Computed values

[r2SCAN meta-GGA] Na5Li2Hg (Pmma, #51): crystal density = 2.31 g/cm³, formation energy with respect to competing phases = 53 meV per atom, cohesive energy = 1.19 eV per atom, electronic density of states at the Fermi level N(EF) = 0.39 per eV per atom
[r²SCAN+rVV10] LiGeBO4 (I-4, #82): crystal density = 3.71 g/cm³, formation energy with respect to competing phases = 5 meV per atom, cohesive energy = 5.64 eV per atom
[r2SCAN meta-GGA] Heusler ScCu2Ga (Fm-3m): average volume per atom = 14.5 Å3/atom [measured: volume = 14.59 Å³/atom (diffraction)]
[PBEsol, harmonic] Ni4BP (P-6): lowest zone-centre optic phonon wavenumber calculated with PBEsol (negative when imaginary) = 36 1/cm, highest zone-centre vibrational frequency in PBEsol neglecting LO–TO splitting = 625 1/cm, lowest cell-doubling zone-boundary phonon frequency from PBEsol (imaginary frequencies given as negative) = 43 1/cm, GGA-PBEsol frequency of the leading phonon instability (negative, 0 if absent) = 0 1/cm, upper edge of the PBEsol phonon spectrum = 631 1/cm, average phonon frequency (PBEsol) = 269 1/cm
[r2SCAN meta-GGA] Zr3Mn3SiAs2 (P-62m, #189) (remark: the magnetic order is undecided): largest local moment = 3.31 μB, net magnetization = 0.66 T, magnitude of the spin polarization at the Fermi level = 17 %, energy of the lowest non-ferromagnetic order relative to the ferromagnetic state = 3.2 meV per magnetic atom
[HSE06 hybrid DFT] K2CuAs (Cmcm, #63): computed smallest valence-to-conduction band separation at the same k-point = 2.02 eV
[HSE06 hybrid DFT] AgInPo2 (I-42d): crystal density = 7.09 g/cm³, formation energy with respect to competing phases = -15 meV per atom
[DFT (PBEsol)] WSiC2 (P-4m2): ⟨ρλ⟩ (orientational average) = 7.461 10⁻¹⁶ Ω m², ρ0λ within the basal plane = 7.018 10⁻¹⁶ Ω m², ρλ figure of merit for c-axis transport = 8.538 10⁻¹⁶ Ω m², polycrystalline Poisson's ratio ν (Hill average) = 0.352, longitudinal sound speed in the polycrystalline material = 6.176 km s⁻¹, transverse elastic wave velocity in the polycrystal = 2.955 km s⁻¹
[DFT (PBE)] Pb6SnS7 (R-3m), at 4.5 GPa: ΔV/V = -7.049 %
[an optimally tuned hybrid (PBE-based)] YAgSe2 (I41/amd, #141): tuned short-range Hartree–Fock exchange fraction = 31.7 %, spread of the Wannier function used for tuning = 2.69 Å²
[r2SCAN meta-GGA] LiCl (Pnma): ΔEf = -2.06 eV per atom [measured: LiCl (Fm-3m): formation enthalpy = -405 kJ/mol (298 K)]
[PET-OMAD-S+D3(BJ) (machine-learned potential)] ZnCl2 (P42/nmc), sheet, 3 layers: energy of cleavage = 0.27 J/m²
[r2SCAN meta-GGA] rubidium triborate (C2, #5): crystal density = 3.09 g/cm³, cohesive energy = 6.27 eV per atom
[r2SCAN meta-GGA] YMgAg (P-62m): B0 = 62 GPa
[r²SCAN+rVV10] CsNiO2 (Cmcm): average volume per atom = 21.2 Å3/atom
[r²SCAN+rVV10] BaSbTe2F (Pmn21, #31): average volume per atom = 31.1 Å3/atom